- orthorhombic CoB (cobalt monoboride) (Pnma), pH: 7: a Pourbaix diagram (r2SCAN, with tabulated energies of ions and oxides) driving force to decompose in water at pH 7 and 0 V 1.27 eV per atom, share of its atoms other than O and H that dissolve or leave as gas at pH 7 and 0 V 100 %, volume of the solids with oxygen that it turns into at pH 7 and 0 V, over its own 0.0